First-principles data

Formula & Space group & System & Functional & Remark & Result & measured \\
\hline
Sr$_2$Zn$_2$In & No. 15 & - & r²SCAN & - & elastic constant C$_{44}$ 24.3 GPa; elastic constant C$_{55}$ 28.5 GPa; elastic constant C$_{66}$ 19.8 GPa; elastic constant C$_{15}$ -2.7 GPa; elastic constant C$_{25}$ 2.1 GPa; elastic constant C$_{35}$ -2.1 GPa & - \\
YO & No. 164 & - & r²SCAN+rVV10 & - & rigidity modulus 38.2 GPa; elastic modulus 99.5 GPa; Poisson ratio (ν) 0.30; D$_{calc}$ 4.65 g/cm^3; bulk modulus of elasticity 78.0 GPa; universal elastic anisotropy index 1.0 & - \\
Pd4Au3In & I4/mmm & - & r²SCAN & - & EFG tensor eigenvalue V$_{zz}$ for Pd -3.42 ×10²¹ V/m²; asymmetry parameter of the electric field gradient at Pd 0.20; magnitude of the Pd quadrupole coupling constant 54.6 MHz; highest Pd NQR frequency 16.3 MHz; EFG tensor eigenvalue V$_{zz}$ for In -3.47 ×10²¹ V/m²; asymmetry parameter of the electric field gradient at In 0.00 & - \\
Ga$_2$AlB$_2$P$_5$ & No. 8 & on the lattice of Ga2AlB2As5 & HSE & - & computed band gap E$_g$ 1.61 eV & - \\
FeV2O4 & Fd-3m & - & r²SCAN0 & - & V/N 10.8 Å³ per atom & volume = 10.79 Å³/atom (diffraction) \\
YScPd$_4$Zn$_2$ & No. 166 & - & r²SCAN & - & computed band gap E$_g$ 0.00 eV & - \\
Hf$_8$CN$_4$ & No. 166 & - & r²SCAN & - & EFG tensor eigenvalue V$_{zz}$ for C -0.68 ×10²¹ V/m²; asymmetry parameter of the electric field gradient at C 0.00 & - \\
TiNb2 & C2/m & (31-1) surface & r²SCAN & - & WF 4.59 eV & - \\
Nb9Te8 & P1 & - & r²SCAN & - & elastic constant C$_{24}$ 11.3 GPa; elastic constant C$_{35}$ -3.0 GPa & - \\
CaPb$_2$SnCl$_8$ & No. 10 & - & r²SCAN+rVV10 & - & n-type DOS effective mass 1.6 m_e; N$_c$ at 300 K 5.2e+19 cm⁻³; energy of the next conduction band above the lowest one 0.12 eV; hole effective mass 1.3 m_e; DOS effective mass m*$_{DOS}$ (holes) 1.6 m_e; effective density of states in the valence band at 300 K 5e+19 cm⁻³ & - \\
Fm-3m Pt(100) on I-4 ZnAl2Te4(100) & - & - & r²SCAN+rVV10 & this method failed a lab check: work of separation & work of separation 2.48 J/m² & - \\
La$_2$N$_3$ & No. 63 & - & r²SCAN & - & computed band gap E$_g$ 0.00 eV & - \\
Pd2In2O7 & Fd-3m & electrons & r²SCAN + SOC & The electrons are so heavy that they may hop rather than move in bands, which the calculation assumes & absolute Seebeck coefficient S(T = 900 K) at doping level N = 1e+18 cm⁻³ -895 μV K⁻¹; absolute Seebeck coefficient S(T = 900 K) at doping level N = 1e+19 cm⁻³ -697 μV K⁻¹; absolute Seebeck coefficient S(T = 900 K) at doping level N = 1e+20 cm⁻³ -498 μV K⁻¹; absolute Seebeck coefficient S(T = 900 K) at doping level N = 1e+21 cm⁻³ -300 μV K⁻¹ & - \\
GdYAl$_6$ & No. 187 & - & r²SCAN & - & average volume of gadolinium atoms by Bader partitioning 18.9 Å3; average volume of yttrium atoms by Bader partitioning 16.6 Å3; average volume of aluminum atoms by Bader partitioning 20.4 Å3 & - \\
Tl$_2$ZrS$_3$ & No. 11 & - & HSE & - & computed direct band gap 1.42 eV; computed band gap including spin-orbit coupling 1.40 eV; computed SOC-corrected minimum direct gap 1.41 eV & - \\
hexagonal ZrNi$_3$(10$\bar{1}$0)/hexagonal LaCu$_2$(10$\bar{1}$1) junction & - & - & r²SCAN+rVV10 & - & work of separation 3.23 J/m²; shortest distance across the interface 2.38 angstrom; work function of ZrNi$_3$ minus that of LaCu$_2$ 1.62 eV & - \\
MnZr$_2$Se$_4$ & No. 12 & - & r²SCAN & - & resistivity–mean free path product along the worst axis 79.3 ×10⁻¹⁶ Ω m² & - \\
Na2CaP4O12 & P4/nbm & at 600 K & r²SCAN & - & κ$_{lat}$ (a axis) 1.7 W/m·K; lattice thermal conductivity along [010] 1.7 W/m·K; c-axis phonon thermal conductivity k$_{ph}$ 1.6 W/m·K & - \\
Sr2PbPuO6 & P2_1/c, no. 14 & - & r²SCAN & - & enthalpy of formation -2.65 eV/atom & - \\
TaVW$_6$ & No. 123 & - & r²SCAN & - & N(E$_F$) 0.37 per eV per atom & - \\
Tl$_2$HSeBr & No. 11 & +1.2% biaxial strain in the (001) plane & M05-2X & - & computed minimum direct band gap 4.544 eV & - \\
BaAg$_2$Bi$_2$O$_6$ & No. 12 & - & r²SCAN & - & elastic constant C$_{44}$ 1.2 GPa; elastic constant C$_{55}$ 5.4 GPa; elastic constant C$_{66}$ 24.2 GPa; elastic constant C$_{15}$ -0.5 GPa; elastic constant C$_{25}$ -2.6 GPa; elastic constant C$_{35}$ -3.3 GPa & - \\
anatase TiO2 & I41/amd & interstitial Zn & r²SCAN with HSE06 band edges & further charges may be stable & (2+/+) level's depth below the conduction band minimum 0.02 eV; (+/0) level's depth below the conduction band minimum 0.00 eV & - \\
LiRh2O4 & Fd-3m & - & GGA-PBEsol & - & enthalpy of formation -1.11 eV/atom & - \\